Computed values

Q: What does r2SCAN meta-GGA give for hcp yttrium?
A: The min. optical phonon freq. at Γ (imag. as negative) is 87.33 cm⁻¹, the basal-plane ρe-ph at 300 K is 89.55 uOhm cm, the 300 K lattice-scattering resistivity along c is 36.39 uOhm cm, the electron-phonon coupling strength λ is 0.710 and the electron mean free path (EMFP) at 300 K is 1.990 nm.
Measurements on it find a resistivity of 72.5 μΩ cm (single crystal, in the basal plane, 298 K), a resistivity of 35.5 μΩ cm (along c, 295 K, handbook value) and an electron–phonon coupling constant of 0.3 (α).

Q: What does DFT (PBE) give for rhombohedral ordered CdSe₀.₅Te₀.₅ (R3m) (biaxially strained by +1.2% in the (0001) plane)?
A: The min. optical phonon freq. at Γ (imag. as negative) is 31.77 cm⁻¹.

Task: estimate the PET-MAD-S 1.6 (machine-learned potential) result for NbMoN2 (Imm2).
Answer: min. optical phonon freq. at Γ (imag. as negative) 197.7 cm⁻¹

Q: What does PET-OMat-S (machine-learned potential) give for wurtzite boron nitride ((101̄0) plane strained biaxially by +2%, remaining dimensions unchanged)?
A: The min. optical phonon freq. at Γ (imag. as negative) is 452.8 cm⁻¹.